First-principles data

With r2SCAN, we obtain for orthorhombic TaNbGa2 (space group Pmc21) a reflectance at 450 nm of 48 %, a reflectance at 550 nm of 49 %, a reflectance at 633 nm of 51 % and a reflectance at 650 nm of 52 %.

With r²SCAN+U, we obtain for triclinic CuNi2TeO6 (space group P1) an electron DOS effective mass of 6.2 m_e, an effective density of states at the conduction band edge at 300 K of 3.9e+20 cm⁻³, a gap to the next-higher conduction band in the same spin channel of 1.83 eV, an opposite-spin CB edge relative to the overall CB minimum of 0.89 eV, a m_h* of 5.1 m_e and a m_dh* of 7.2 m_e.

Calculations on a hydrogen interstitial (H_i) in trigonal CaMg2As2 (space group P-3m1) with DD-RSH-CAM yield a (1+/1-) charge transition level above the VBM of 1.10 eV and a (1+/1-) charge transition level below the CBM of 1.01 eV.

With r2SCAN, we obtain for a (1 0 0) slab of tetragonal Be5Te3Se2 (space group I-4m2) (outermost layer Be5Te3Se2, subsurface Be5Te3Se2) a Δz of surface Se (positive away from the slab center) of -0.09 Å and a Δz of surface Te (positive away from the slab center) of 0.26 Å.

With r²SCAN+rVV10, we obtain for a film of Ca4Bi2O(001) on Sr4As2O(001), coincidence cell 2 an interface separation energy of 0.493 J/m2, a shortest nearest-neighbor distance across the interface of 2.93 Å and an interface dipole Δ of 0.841 eV.

With r²SCAN+D3(BJ), we obtain for InSbSSe2 (space group P3m1) a ΔE_f of -0.5 eV/atom.

Calculations on TiPd5In4 (space group P4/mmm) with r2SCAN yield an absorptive part of the interband relative permittivity at 3 eV of 9.6 and an absorptive part of the interband relative permittivity at 5 eV of 8.5.

With r2SCAN, we obtain for hexagonal Ti2TaN3 (space group P63/mmc) a bulk modulus B of 316 GPa.

With r2SCAN, we obtain for Ti5TaOs4 (space group P4/mmm) an absorptive part of the interband relative permittivity at 0.5 eV of 42, an absorptive part of the interband relative permittivity at 0.75 eV of 25, an absorptive part of the interband relative permittivity at 1 eV of 21, an absorptive part of the interband relative permittivity at 1.25 eV of 20, an absorptive part of the interband relative permittivity at 1.5 eV of 21 and an absorptive part of the interband relative permittivity at 2 eV of 26.

Experimentally, IrAs2 (P21/c) has a = 6.055, b = 6.072, c = 6.159 Å (powder, on the paper's own axes). Calculations on iridarsenite (iridium diarsenide) with revTPSS yield a lattice parameter a of 6.056 Å, a lattice parameter b of 6.085 Å, a c-axis lattice parameter of 6.172 Å and a ∠(a, c) of 113.41 °.

With SCAN+rVV10, we obtain for hexagonal Hf10In3Sb3 (space group P-62m) a density of states N(E) averaged over approximately E_F ± 0.4 eV of 0.596 states/eV per atom.

Calculations on trigonal BaCa2Br6 (space group P-31m) (+1.2% [0001] uniaxial strain) with PBEsol yield a volume per atom of 36 Å³/atom.

Calculations on a phosphorus dopant on a sulfur site (PS) (8-fold site) in hexagonal Rb6HgS4 (space group P63mc) (1 of 16 replaced) with HSE06 (remark: doubtful) yield a calculated largest energy gap near the Fermi level of 1.238 eV.

Calculations on tetragonal SrZrTiIr2 (space group I-4m2) with r2SCAN yield an unscreened plasma frequency of 3.08 eV, a Fermi-surface rms average of v_F of 3.18 ×10⁵ m/s, a bulk resistivity × electron mean free path of 18.7 ×10⁻¹⁶ Ω m², a minimum plasma frequency of 2.88 eV, a maximum Drude plasma frequency of 3.44 eV and a resistivity × MFP along the best axis of 14.7 ×10⁻¹⁶ Ω m².

Calculations on orthorhombic K3BS3O12 (space group Ibca) with r2SCAN yield an electron DOS effective mass of 0.61 m_e, an effective density of states at the conduction band edge at 300 K of 1.2e+19 cm⁻³, an E_CB2 − E_CB1 of 0.70 eV, a m_dh* of 26 m_e, an effective density of states at the valence band edge at 300 K of 3.3e+21 cm⁻³ and an energy separation ΔE to the next valence band of 0.00 eV.

Calculations on SiGe (Ge content 71.875%)/SiGe (Ge content 53.125%), pseudomorphic on Si0.5Ge0.5(001) with HSE06 + spin-orbit coupling yield a band offset CBM(Si0.46875Ge0.53125) − CBM(Si0.28125Ge0.71875) of -0.102 eV, a band offset VBM(Si0.28125Ge0.71875) − VBM(Si0.46875Ge0.53125) of 0.197 eV, a calculated band gap of Si0.28125Ge0.71875 of 0.870 eV and a calculated band gap of Si0.46875Ge0.53125 of 0.965 eV.

With r²SCAN+rVV10, we obtain for Mg10Cd4SnTe16 (space group Imm2) an E_hull (compound itself excluded from the hull) of 29 meV/atom.

With r²SCAN+rVV10, we obtain for orthorhombic Na2BeTe2 (space group Ibam) a Be NQCC (absolute value) of 0.057 MHz, a highest-frequency Be NQR line of 0.031 MHz, a tellurium electric field gradient (V_zz) of -17.6 ×10²¹ V/m² and a Te-site field-gradient asymmetry parameter of 0.00.

With r²SCAN+U, we obtain for tetragonal MgFe3Cr8O16 (space group P-4m2) (at a temperature of 300 K) a lattice thermal conductivity κ_L in the a direction of 19 W/(m·K), a lattice thermal conductivity along the b axis of 19 W/(m·K) and a lattice thermal conductivity along the c axis of 18 W/(m·K).

With r²SCAN+rVV10, we obtain for C22H28I4N4O2PtS2 (space group P-1) a S NQCC (absolute value) of 31.2 MHz and a highest-frequency S NQR line of 15.9 MHz.

Calculations on monoclinic Y2Ge2O7 (yttrium pyrogermanate) (space group C2/m) ((001) in-plane biaxial strain of -1%) with r2SCAN (remark: doubtful: two programs disagree under PBEsol) yield a softest optical mode frequency at q = 0 (negative if unstable) of 43.09 cm⁻¹.

With r²SCAN+rVV10 and r²SCAN, we obtain for orthorhombic HgZnSe2 (space group Pna21) (remark: signs depend on the cell's orientation) a piezoelectric stress coefficient e15 of 0.17 C/m², a piezoelectric stress coefficient e24 of 0.16 C/m², a piezoelectric stress coefficient e31 of 0.23 C/m², a piezoelectric stress coefficient e32 of 0.24 C/m² and a piezoelectric stress coefficient e33 of -0.29 C/m².

Calculations on hexagonal Ti2TlC (space group P63/mmc) with r²SCAN, for the best-conducting or the mean polarisation (remark: above a zero of ε1 at 0.60 eV that is too damped to count) yield a ħω_p of the lowest plasmon (most conductive polarisation or polarisation average) of 12.17 eV.

Calculations on WNiGa (space group P-62m) with SCAN yield a density of states N(E) averaged over approximately E_F ± 0.2 eV of 0.992 states/eV per atom.

Calculations on a film of RuO2(100) on MgAs4(100) with r²SCAN+rVV10 yield a shortest nearest-neighbor distance across the interface of 1.82 Å and an interface dipole Δ of 1.23 eV.

Calculations on orthorhombic CH4CsN3 (cesium guanidinate) (space group Pnma) with r²SCAN+rVV10 yield a shortest N–H bond length of 1.02 Å, a shortest C–N bond length of 1.34 Å and a shortest Cs–C bond length of 3.22 Å.

Calculations on orthorhombic Sr2PbTe3 (space group Immm) with r²SCAN+rVV10 yield a ΔE_f of -1.5 eV/atom.

With r²SCAN+rVV10, we obtain for monoclinic Ge2P2S6 (space group Pc) an energy of exfoliation of 20.3 meV Å⁻², an energy per atom required to isolate a layer from the bulk of 62 meV/atom, a single-layer ionization energy (IE) of 6.25 eV and a monolayer EA of 3.45 eV.

With r2SCAN, we obtain for Pd8Al (space group I4/mmm) (remark: metallic, and in good metals electrons carry most of the heat) a K/G of 3.83, a longitudinal wave speed c_L of 4.76 km/s, a shear sound velocity of 2.09 km/s, an average sound speed v_avg of 2.36 km/s, a Θ_D of 287 K and a theoretical minimum κ_L of 0.83 W/(m·K).

Calculations on tetragonal La3Mg2In (space group P4/mmm) with r2SCAN yield a reflectance at 450 nm of 57 %, a reflectance at 550 nm of 58 %, a reflectance at 633 nm of 57 % and a reflectance at 650 nm of 57 %.

With r2SCAN, we obtain for orthorhombic CaZrS3 (calcium zirconium sulfide) (space group Pnma) a mean force-constant self-term for Ca of 80 N/m, a mean force-constant self-term for Zr of 169 N/m and a mean force-constant self-term for S of 117 N/m.

Calculations on trigonal Cs2GdYO4 (space group P-3m1) with r2SCAN yield a hole eff. mass (ab plane) of 7.6 m_e and a hole effective mass along c of 6.7 m_e.